Calculated properties

We ran DFT (r2SCAN) on Ta₆Zn₇ (space group R3̄m) and found that its 300 K volume is 15.39 Å3/atom, its crystal density (300 K) is 12.81 g/cm^3, its bulk modulus without zero-point or thermal effects is 178 GPa, its K(T = 0 K) is 176 GPa, its K(T = 300 K) is 173 GPa and its heat capacity Cp at 300 K is 316 J/(mol K).

In experiments on CuGaSe2 (I-42d), the volume is 21.76 Å³/atom (293 K, diffraction), the density is 5.56 g/cm³ (chalcopyrite) and the bulk modulus is 71 GPa (chalcopyrite). We ran DFT (r2SCAN) on chalcopyrite CuGaSe₂ (space group I4̄2d) and found that its 300 K volume is 22.04 Å3/atom, its crystal density (300 K) is 5.49 g/cm^3, its bulk modulus without zero-point or thermal effects is 70 GPa, its K(T = 0 K) is 68 GPa, its K(T = 300 K) is 67 GPa and its heat capacity Cp at 300 K is 95.6 J/(mol K).

Experiment gives CoCrO4 (Cmcm) a volume of 11.92 Å³/atom (diffraction). Experiment gives CoCrO4 (phase not stated) a density of 4 g/cm³ (298 K). When CoCrO₄ (space group Cmcm) is calculated with r2SCAN+U, the 300 K volume is 12.04 Å3/atom, the crystal density (300 K) is 4.02 g/cm^3, the bulk modulus without zero-point or thermal effects is 73 GPa, the K(T = 0 K) is 71 GPa, the K(T = 300 K) is 70 GPa and the heat capacity Cp at 300 K is 109.8 J/(mol K).

When orthorhombic Y2TiO5 (space group Pnma) is calculated with DFT (r2SCAN), the 300 K volume is 13.53 Å3/atom, the crystal density (300 K) is 4.69 g/cm^3, the bulk modulus without zero-point or thermal effects is 147 GPa, the K(T = 0 K) is 143 GPa, the K(T = 300 K) is 141 GPa and the heat capacity Cp at 300 K is 155.2 J/(mol K).

Experiment gives GaAs (F-43m) a volume of 22.59 Å³/atom (diffraction) and a density of 5.32 g/cm³ (semi-insulating). Experiment gives GaAs (zincblende, F-43m) a bulk modulus of 74.8 GPa and a heat capacity of 50.6 J/(mol K) (300 K). When 2H-GaAs is calculated with DFT (r2SCAN), the 300 K volume is 22.91 Å3/atom, the crystal density (300 K) is 5.24 g/cm^3, the bulk modulus without zero-point or thermal effects is 72 GPa, the K(T = 0 K) is 71 GPa, the K(T = 300 K) is 70 GPa and the heat capacity Cp at 300 K is 46.6 J/(mol K).

Experiment gives PbTi3O7 (P21/m) a density of 5790 kg/m³, or 5.79 g/cm³ (monoclinic). When PbTi₃O₇ (space group P2₁/m) is calculated with DFT (r2SCAN), the 300 K volume is 12.32 Å3/atom, the crystal density (300 K) is 5.67 g/cm^3, the bulk modulus without zero-point or thermal effects is 147 GPa, the K(T = 0 K) is 143 GPa, the K(T = 300 K) is 140 GPa and the heat capacity Cp at 300 K is 214 J/(mol K).

We ran DFT (r2SCAN) on GaAl₃N₄ (space group Cm) and found that its 300 K volume is 10.74 Å3/atom, its crystal density (300 K) is 3.99 g/cm^3, its bulk modulus without zero-point or thermal effects is 207 GPa, its K(T = 0 K) is 202 GPa, its K(T = 300 K) is 201 GPa and its heat capacity Cp at 300 K is 125.6 J/(mol K).

Experiment gives TaAl3 (I4/mmm) a volume of 15.75 Å³/atom (293 K, diffraction) and a density of 6.92 g/cm³ (X-ray density). We ran DFT (r2SCAN) on D022 TaAl₃ (space group I4/mmm) and found that its 300 K volume is 15.80 Å3/atom, its crystal density (300 K) is 6.88 g/cm^3, its bulk modulus without zero-point or thermal effects is 143 GPa, its K(T = 0 K) is 140 GPa, its K(T = 300 K) is 138 GPa and its heat capacity Cp at 300 K is 88.8 J/(mol K).

Experiment gives BS (R-3m) a bulk modulus of 42.2 GPa (rhombohedral r-BS, powder, 300 K, synchrotron X-ray diffraction in diamond anvil cell). We ran r2SCAN+rVV10 on r-BS (space group R-3m) and found that its 300 K volume is 13.88 Å3/atom, its crystal density (300 K) is 2.57 g/cm^3, its bulk modulus without zero-point or thermal effects is 33 GPa, its K(T = 0 K) is 31 GPa, its K(T = 300 K) is 30 GPa and its heat capacity Cp at 300 K is 31.8 J/(mol K).

Experiment gives AgGaTe2 (I-42d) a volume of 29.51 Å³/atom (diffraction), a density of 5.96 g/cm³ (chalcopyrite) and a bulk modulus of 35.7 GPa (chalcopyrite). We ran r2SCAN+rVV10 on AgGaTe₂ (space group I4̄2d) and found that its 300 K volume is 30.37 Å3/atom, its crystal density (300 K) is 5.92 g/cm^3, its bulk modulus without zero-point or thermal effects is 49 GPa, its K(T = 0 K) is 49 GPa, its K(T = 300 K) is 48 GPa and its heat capacity Cp at 300 K is 97.2 J/(mol K).

Measurements on ZrB2 (P6/mmm) find a volume of 10.18 Å³/atom (diffraction), a density of 6.11 g/cm³ (theoretical density), a bulk modulus of 240.1 GPa (single crystal, 300 K, rectangular parallelepiped resonance) and a heat capacity of 48.37 J/(mol K) (AlB2 type, 298 K). We ran DFT (r2SCAN) on AlB2-type ZrB₂ and found that its 300 K volume is 10.39 Å3/atom, its crystal density (300 K) is 6.01 g/cm^3, its bulk modulus without zero-point or thermal effects is 242 GPa, its K(T = 0 K) is 236 GPa, its K(T = 300 K) is 234 GPa and its heat capacity Cp at 300 K is 48.9 J/(mol K).

Measurements on Mo (Im-3m) find a volume of 15.59 Å³/atom (diffraction), a density of 10.22 g/cm³ (bcc, 293 K), a bulk modulus of 261 GPa (293 K) and a heat capacity of 5.61 cal/(mol K) (298.16 K). We ran DFT (r2SCAN) on Mo (space group Im-3m) and found that its 300 K volume is 15.72 Å3/atom, its crystal density (300 K) is 10.13 g/cm^3, its bulk modulus without zero-point or thermal effects is 272 GPa, its K(T = 0 K) is 270 GPa, its K(T = 300 K) is 267 GPa and its heat capacity Cp at 300 K is 23.8 J/(mol K).

Experiment gives Mo3Si (Pm-3n) a volume of 14.64 Å³/atom (diffraction), a density of 8.97 g/cm³ (A15, X-ray) and a heat capacity of 93.1 J/(mol K) (single crystal, 298 K). When A15 Mo₃Si (space group Pm3̄n) is calculated with DFT (r2SCAN), the 300 K volume is 14.66 Å3/atom, the crystal density (300 K) is 8.94 g/cm^3, the bulk modulus without zero-point or thermal effects is 264 GPa, the K(T = 0 K) is 261 GPa, the K(T = 300 K) is 258 GPa and the heat capacity Cp at 300 K is 91.6 J/(mol K).

When GaAl7O12 (space group R-3) is calculated with DFT (r2SCAN), the 300 K volume is 8.74 Å3/atom, the crystal density (300 K) is 4.28 g/cm^3, the bulk modulus without zero-point or thermal effects is 253 GPa, the K(T = 0 K) is 246 GPa, the K(T = 300 K) is 244 GPa and the heat capacity Cp at 300 K is 328 J/(mol K).

In the lab, Al2O3 (C2/m) shows a volume of 9.37 Å³/atom (diffraction) and a density of 3.56 g/cm³ (θ, monoclinic). In the lab, Al2O3 (R-3c) shows a bulk modulus of 239 GPa (powder, X-ray diffraction under hydrostatic compression). In the lab, Al2O3 (α, R-3c) shows a heat capacity of 79.04 J/(mol K). When theta-Al₂O₃ (space group C2/m) is calculated with DFT (r2SCAN), the 300 K volume is 9.46 Å3/atom, the crystal density (300 K) is 3.58 g/cm^3, the bulk modulus without zero-point or thermal effects is 204 GPa, the K(T = 0 K) is 199 GPa, the K(T = 300 K) is 198 GPa and the heat capacity Cp at 300 K is 80.0 J/(mol K).

When BiCuO₃ (space group Pnma) is calculated with DFT (r2SCAN), the 300 K volume is 14.57 Å3/atom, the crystal density (300 K) is 7.30 g/cm^3, the bulk modulus without zero-point or thermal effects is 43 GPa, the K(T = 0 K) is 42 GPa, the K(T = 300 K) is 41 GPa and the heat capacity Cp at 300 K is 97.5 J/(mol K).

When LaYO₃ (space group Ibca) is calculated with DFT (r2SCAN), the 300 K volume is 16.77 Å3/atom, the crystal density (300 K) is 5.46 g/cm^3, the bulk modulus without zero-point or thermal effects is 134 GPa, the K(T = 0 K) is 131 GPa, the K(T = 300 K) is 129 GPa and the heat capacity Cp at 300 K is 106.0 J/(mol K).

In experiments on IrGe (Pnma), the volume is 15.37 Å³/atom (diffraction). When IrGe (space group Pnma) is calculated with DFT (r2SCAN), the 300 K volume is 15.77 Å3/atom, the crystal density (300 K) is 13.95 g/cm^3, the bulk modulus without zero-point or thermal effects is 179 GPa, the K(T = 0 K) is 176 GPa, the K(T = 300 K) is 171 GPa and the heat capacity Cp at 300 K is 48.6 J/(mol K).

Experimentally, MgTi2O5 (Cmcm) has a volume of 11.37 Å³/atom (diffraction), a density of 3.58 g/cm³, a bulk modulus of 158 GPa (karrooite, pseudobrookite type, disordered cations, isothermal, K' fixed at 4, high-pressure X-ray diffraction) and a heat capacity of 146.65 J/(mol K) (298 K). When karrooite (MgTi₂O₅) (space group Cmcm) is calculated with DFT (r2SCAN), the 300 K volume is 11.48 Å3/atom, the crystal density (300 K) is 3.62 g/cm^3, the bulk modulus without zero-point or thermal effects is 176 GPa, the K(T = 0 K) is 171 GPa, the K(T = 300 K) is 169 GPa and the heat capacity Cp at 300 K is 148.0 J/(mol K).

Measurements on Sc2O3 (Ia-3) find a volume of 11.96 Å³/atom (diffraction), a density of 3.864 g/cm³ (body-centred cubic), a bulk modulus of 154 GPa and a heat capacity of 22.52 cal/(mol K) (298 K). When cubic Sc2O3 (space group Ia-3) is calculated with DFT (r2SCAN), the 300 K volume is 12.02 Å3/atom, the crystal density (300 K) is 3.81 g/cm^3, the bulk modulus without zero-point or thermal effects is 182 GPa, the K(T = 0 K) is 177 GPa, the K(T = 300 K) is 175 GPa and the heat capacity Cp at 300 K is 95.5 J/(mol K).

As measured, Ga (Cmce) has a volume of 19.59 Å³/atom (diffraction), a density of 5.9 g/cm³ (orthorhombic, 293 K), a bulk modulus of 56.9 GPa (pseudotetragonal, 273 K) and a heat capacity of 26.3 J/(mol K) (orthorhombic). When Ga-I is calculated with DFT (r2SCAN), the 300 K volume is 19.54 Å3/atom, the crystal density (300 K) is 5.93 g/cm^3, the bulk modulus without zero-point or thermal effects is 63 GPa, the K(T = 0 K) is 62 GPa, the K(T = 300 K) is 58 GPa and the heat capacity Cp at 300 K is 24.8 J/(mol K).

We ran DFT (r2SCAN) on Sr2Zr7O16 (space group R-3) and found that its 300 K volume is 12.89 Å3/atom, its crystal density (300 K) is 5.51 g/cm^3, its bulk modulus without zero-point or thermal effects is 187 GPa, its K(T = 0 K) is 182 GPa, its K(T = 300 K) is 180 GPa and its heat capacity Cp at 300 K is 492 J/(mol K).

In the lab, Ta5B6 (Cmmm) shows a volume of 10.61 Å³/atom (diffraction). When Ta5B6 (space group Cmmm) is calculated with DFT (r2SCAN), the 300 K volume is 10.73 Å3/atom, the crystal density (300 K) is 13.64 g/cm^3, the bulk modulus without zero-point or thermal effects is 304 GPa, the K(T = 0 K) is 298 GPa, the K(T = 300 K) is 296 GPa and the heat capacity Cp at 300 K is 201 J/(mol K).

We ran DFT (r2SCAN) on A-site-ordered spinel CuInCr₄Se₈ and found that its 300 K volume is 21.71 Å3/atom, its crystal density (300 K) is 5.56 g/cm^3, its bulk modulus without zero-point or thermal effects is 76 GPa, its K(T = 0 K) is 74 GPa, its K(T = 300 K) is 72 GPa and its heat capacity Cp at 300 K is 332 J/(mol K).